DFT results

As2 Ni2 Sr1 in I4/mmm, no. 139; DFT (PBE); lattice constant a: 4.155 Å; lattice constant c: 10.64 Å; density: 6.416 g/cm³; mean distance to the nearest neighbour: 2.561 Å [measured: a = 4.148, c = 10.231 Å (ThCr2Si2-type collapsed tetragonal, single crystal, 300 K, single-crystal XRD)]
Br4 Nb2 S3 Se1 in Cm, no. 8, sheet, 3 monolayers; PBE+D3(BJ); cleavage energy: 0.30 J/m²
Mo1 Se1 Te3 W1 in P3m1, no. 156; DFT (LDA); volume: 22.9 Å³ per atom
sphalerite (zinc sulfide), under biaxial strain of +1.5% in the (001) plane; DFT (PBEsol); volume: 19.4 Å³ per atom [measured: unstrained ZnS (F-43m): volume = 19.84 Å³/atom (diffraction)]
P1 Pb1 Zr2 in R-3m, no. 166; r2SCAN+rVV10; net moment: 0.00 μB per atom
rock-salt scandium antimonide in Fm-3m, no. 225, pressurized to 3 GPa; DFT (PBEsol); bulk modulus: 84 GPa [measured: ScSb (Fm-3m) at ambient pressure: bulk modulus = 58 GPa]
Ba2 Mn1 O6 Zr1 in P4/mmm, no. 123; DFT (PBE) (remark: not the ground state); energy of formation: -2.73 eV per atom
ScVO4 (scandium vanadate) in Cmcm, no. 63; r2SCAN+rVV10; net moment: 0.00 μB per atom
Ga1 I1 O3 Ti1 in R-3, no. 148; DFT (r2SCAN); energy of formation: -2.34 eV per atom
Cl6 Ti1 Tl2 in Fm-3m, no. 225; hybrid DFT (HSE06); computed least direct gap: 3.23 eV
Al2 Be2 S5 in P1, no. 1; DFT (r2SCAN) (remark: without LO-TO splitting); top optical phonon: 591 cm⁻¹
Cu1 W1 in Cmme, no. 67, (110) facet, film 10.2 angstroms in thickness; DFT (LDA); work function: 4.70 eV
Al1 In1 P2 in P3m1, no. 156; PET-MAD-S 1.6+D3(BJ) (machine-learned potential); lowest optical phonon at the zone centre (negative if imaginary): 77.22 cm⁻¹; mean lattice thermal conductivity at 300 K: 39.86 W/(m K); lattice thermal conductivity across the c axis at 300 K: 45.58 W/(m K); lattice thermal conductivity along the c axis at 300 K: 28.42 W/(m K); mean lattice thermal conductivity at 300 K with a single isotope of each element: 40.02 W/(m K)
Al1 As2 In2 Sb1 in I-4m2, no. 119; DFT (r2SCAN); lattice constant a: 4.326 Å; lattice constant c: 18.25 Å; density: 5.137 g/cm³; mean distance to the nearest neighbour: 2.605 Å
BaFe2O4 (barium monoferrite) in Cmc21, no. 36, double counting: following, kelvin: 600; PBEsol+DMFT at 600 K, paramagnetic; paramagnet's gap by DMFT: 4.1 eV; paramagnet's largest lasting local moment along one axis by DMFT: 4.6 μB; largest instantaneous local moment along one axis by DMFT: 4.67 μB
rutile-type osmium dioxide; DFT (PBEsol); lowest optical phonon at the zone centre (negative if imaginary): 153.6 cm⁻¹; resistivity from phonons at 300 K (in the basal plane): 28.93 μΩ cm; resistivity from phonons at 300 K (along c): 33.59 μΩ cm; electron-phonon coupling constant λ: 0.520; electrons' mean free path at 300 K: 6.683 nm [measured: resistivity = 60 μΩ cm (single crystal, 300 K, approximate value), resistivity = 15 μΩ cm (295 K)]
Nb2 Sn1 Te4 in P21/c, no. 14; r2SCAN+rVV10; volume: 28.0 Å³ per atom
F2 Hg4 O1 in I-42d, no. 122; r2SCAN+rVV10; density: 10.08 g/cm³; energy above competing phases: 26 meV/atom; cohesive energy: 1.97 eV/atom
Ge3 Ir3 Pt1 Si1 in Pm, no. 6; DFT (LDA); density of states within about 0.2 eV of the Fermi level: 0.302 states/eV per atom
As2 Ba1 Ga2 in P21/c, no. 14; r2SCAN+rVV10; shear modulus: 28 GPa; Young's modulus: 69 GPa
Cs2UO2Br4 in C2/m; DFT (r2SCAN); net moment: 0.00 μB per atom
Hf1 O8 Ti2 Zr1 in Pm, no. 6; r2SCAN0 (remark: doubtful: it includes the strain energy of another functional's geometry); energy of mixing from ZrTiO4 and HfTiO4 in the Pmc21 structure: 0.099 meV/atom
Al1 Hg1 In1 Te4 in I-4, no. 82; DFT (r2SCAN); least direct gap in r2SCAN, from whose bands the model starts: 1.16 eV
Au1 F7 V1 in C2/m, no. 12; r2SCAN+U; largest atomic moment: 0.41 μB; magnetisation: 0.00 T; lead of parallel spins over the best other order: -36 meV per magnetic atom
Hf1 N6 Ta3 in C2/m, no. 12, wavelength: 633, thickness: 10; PBE, from the optical spectrum; plasma energy of the free electrons: 3.03 eV
Cd1 Hg1 Li2 in F-43m, no. 216; linear response in PBEsol; electron-phonon coupling λ: 0.54
GeCl4 in P21/c; HSEsol; net moment: 0.00 μB per atom
inverse spinel magnesium orthotitanate in Imma, no. 74; DFT (r2SCAN); lattice thermal conductivity in its best direction at 300 K by the Boltzmann equation in r2SCAN: 8.69 W/(m K); free path beyond which half of the heat is carried at 300 K by the Boltzmann equation in r2SCAN: 9.9 nm; mean lattice thermal conductivity with one isotope of each element at 300 K by the Boltzmann equation in r2SCAN: 5.16 W/(m K); share of the heat-carrying phonons' scattering that is by four-phonon collisions at 300 K by the Boltzmann equation in r2SCAN: 22 %
AgCuTeBr6 in R3; r2SCAN+D4; energy of formation: -0.39 eV per atom
Ca1 S2 Sn1 in Pm, no. 6; hybrid DFT (HSE06); computed band gap: 0.00 eV
Cl5 Rb1 Zr1 in C2/m, no. 12; r2SCAN+rVV10; lowest optical vibration: 42 cm⁻¹; highest vibration at Γ, with the longitudinal shift: 386 cm⁻¹
Mn5Rh7Te2 in R-3m; DFT (PBE); density: 9.80 g/cm³; energy above competing phases: 120 meV/atom; cohesive energy: 4.75 eV/atom; states at Fermi level: 0.75 per eV per atom